Gd0.25Er0.75PdSi in Pmmn, random alloy; r²SCAN; alloy mixing energy E$_{mix}$: 1.9 meV per atom; mixing enthalpy interaction parameter: 0.031 eV per shared site; theoretical density: 8.98 g/cm³; excess volume over the linear Vegard interpolation between end members: 0.0 %
D022-Ga$_3$Ti(112) surface, slab: large; the study of adsorption in HSE06 (starting from r2SCAN's structures); HSE06 ΔE$_{ads}$(H): -0.23 eV
ordered Hg$_{0.4}$Cd$_{0.4}$Zn$_{0.2}$Te in I-4m2; r²SCAN; r2SCAN-calculated gap in the absence of spin-orbit effects: 0.49 eV
S$_3$SiSn in P2$_1$/c; r2SCAN+rVV10; second-order elastic constant C$_{11}$: 25.0 GPa; second-order elastic constant C$_{12}$: 11.3 GPa; second-order elastic constant C$_{13}$: 11.7 GPa; second-order elastic constant C$_{22}$: 22.4 GPa; second-order elastic constant C$_{23}$: 17.4 GPa; second-order elastic constant C$_{33}$: 83.6 GPa
CuO$_{24}$P$_6$Sb$_3$ in R3; r²SCAN; onset of opposite-spin states below the top of the valence band: 0.09 eV; onset of opposite-spin states above the bottom of the conduction band: 2.08 eV
CoTi$_2$ in Fd-3m; r²SCAN; logarithmic volume derivative of the magnetic moment: 6.58; bulk modulus B: 146 GPa
C$_2$H$_{12}$B$_2$N$_2$ in P2$_1$/c; HSE06+BSE; binding energy of the lowest Q = 0 exciton: 1.388 eV; E$_X$ (lowest bright state): 6.429 eV; refractive index n at 589 nm with electron-hole interaction: 1.744
Al$_9$LaSr$_2$ in R-3m; OFR2; DOS within ~0.4 eV of E$_F$: 0.463 states/eV per atom
TeZn in F-43m, cell and ions relaxed in r2SCAN+rVV10; G0W0 from PBE; theoretical E$_g$: 2.3 eV [experiment: band gap 2.26 eV (cubic, 300 K)]
tetragonal Cu$_2$ZnGeSe$_4$(101)/orthorhombic TlI(010) interface; r2SCAN+rVV10; work per unit area to separate the interface into two free surfaces: 0.40 J/m²; shortest distance across the interface: 2.59 Å; interface dipole Δ: 1.21 eV
HfS$_6$Sn$_2$ in R-3, under 1 GPa; HSE06+D3(BJ); frequency of the lowest Γ-point optical mode (negative values denote imaginary frequencies): 38.69 cm⁻¹
ordered Hf$_2$In$_{0.5}$Al$_{0.5}$ in C2/m; r²SCAN (remark: metallic, and in good metals electrons carry most of the heat); B/G ratio: 2.01; longitudinal sound velocity: 4.05 km/s; v$_t$: 2.21 km/s; average sound speed v$_{avg}$: 2.47 km/s; Debye temp.: 267 K; glass limit of κ$_{lat}$: 0.62 W/(m·K)
CaO$_6$V$_2$ in C2/m; r²SCAN; theoretical E$_g$: 3.2 eV
FePt$_3$ in I4/mmm; EAM (force field); volume: 14 A^3/atom [experiment: FePt3 (Pm-3m): volume 14.42 Å³/atom (diffraction)]
RbThBS4 in P21/m; r²SCAN; electron DOS effective mass: 3.7 m_0; N$_c$ at 300 K: 1.8e+20 cm⁻³; E$_{CB2}$ − E$_{CB1}$: 0.23 eV; effective mass of a hole (m*$_h$): 0.79 m_0; density of states effective mass of holes: 2.1 m_0; effective valence band density of states (300 K): 7.7e+19 cm⁻³
Al$_3$Ga$_3$Zn$_5$ in R3m; r²SCAN; net spin moment: 0.0 μB per atom
Ge$_2$La$_6$MgS$_{14}$ in P3; r²SCAN; modulus of elasticity in shear: 33.4 GPa; modulus of elasticity: 85.3 GPa; Poisson's ratio σ: 0.28; theoretical density: 4.40 g/cm³; bulk modulus B: 64.1 GPa; A^U: 0.14
ordered In$_{0.25}$Ga$_{0.25}$Al$_{0.5}$N in Amm2; r²SCAN; frequency of the lowest Γ-point optical mode (negative values denote imaginary frequencies): 115.5 cm⁻¹; lattice thermal conductivity (κ$_{xx}$ + κ$_{yy}$ + κ$_{zz}$)/3 at 300 K: 81.83 W/(m·K); κ$_l$,avg (300 K, no isotope scattering): 83.60 W/(m·K)
B$_7$FeTa$_3$ in Cmcm; r²SCAN; 450 nm reflectance: 54 %; 550 nm reflectance: 60 %; 633 nm reflectance: 62 %; 650 nm reflectance: 63 %
Au$_3$IrZn$_6$ in P2$_1$/m, iridium-193 Mössbauer spectra; r²SCAN; Ir IS vs. Ir metal: -0.74 mm/s
B$_2$GaNiO$_6$ in P-1; r2SCAN+U; mean atoms-in-molecules (AIM) basin volume for Ni: 7.6 Å^3; mean atoms-in-molecules (AIM) basin volume for Ga: 6.9 Å^3; mean atoms-in-molecules (AIM) basin volume for B: 1.4 Å^3; mean atoms-in-molecules (AIM) basin volume for O: 11.3 Å^3
AgGaMgSe$_3$ in Cm, for T = 300 K; r2SCAN+rVV10; intragranular κ$_{lat}$ along the a axis (grain size 100 nm): 0.73 W/(m·K); κ$_L$ along b in a single 100 nm grain: 1.7 W/(m·K); grain-interior phonon thermal conductivity parallel to c at 100 nm grain size: 0.76 W/(m·K)
natrotantite (Na$_2$O$_{11}$Ta$_4$), Mg-for-Na substitution, under the most favorable growth conditions for the defect; r2SCAN with HSE06 band edges (remark: further charges may be stable); formation energy at the VBM for charge state +1: -3.02 eV
AsFO in Cc; r2SCAN+rVV10; average on-site harmonic force constant for arsenic: 399 N/m; average on-site harmonic force constant for oxygen: 257 N/m; average on-site harmonic force constant for fluorine: 125 N/m
Mg2GeO4 in Pnma, interstitial O, in the growth that favours it most; r2SCAN with HSE06 band edges; formation energy at the VBM for charge state +2: 1.51 eV; formation energy at the VBM for charge state +1: 1.64 eV; formation energy at the VBM for charge state 0: 2.87 eV; formation energy at the VBM for charge state -1: 6.80 eV; formation energy at the VBM for charge state -2: 10.46 eV
BO$_3$SbSr$_3$ in P6$_3$/mmc, H at an interstitial site; r2SCAN with HSE06 band edges; (0/1−) thermodynamic transition level above the valence band edge: 1.46 eV; (0/1−) thermodynamic transition level below the conduction band edge: 1.47 eV
BaPd$_2$S$_4$(001) surface in P2$_1$/m, half a plane of Ba$_2$S$_2$ termination above S, from the bulk band edges; r²SCAN; surface electron affinity χ: 2.8 eV
SrCaSn in Pnma, La on Sr's site; HSE; (1+/0) thermodynamic transition level above the valence band edge: 0.67 eV; (1+/0) thermodynamic transition level below the conduction band edge: 0.00 eV
tetragonal HfH$_2$(101)/cubic PtSn$_2$(111) interface; r2SCAN+rVV10; work per unit area to separate the interface into two free surfaces: 1.41 J/m²; shortest distance across the interface: 2.38 Å; CPD: -0.65 eV
Ca$_2$GaGe$_3$Ni$_4$ in P-4m2; r²SCAN; bare plasma frequency ω$_{pl}$: 4.67 eV; rms band velocity at the Fermi level: 4.72 ×10⁵ m/s; ρλ: 11.0 ×10⁻¹⁶ Ω m²; minimum plasma frequency: 3.74 eV; maximum Drude plasma frequency: 5.08 eV; ρλ product along the best axis: 9.05 ×10⁻¹⁶ Ω m²
InZn$_{28}$ in I-43m; r²SCAN; absorptive part of the interband relative permittivity at 3 eV: 6.2; absorptive part of the interband relative permittivity at 5 eV: 1.3
Al$_3$AsNP in Imm2, +0.5% strain applied along the [010] axis; GGA-PBEsol; theoretical direct gap E$_g$,dir: 0.434 eV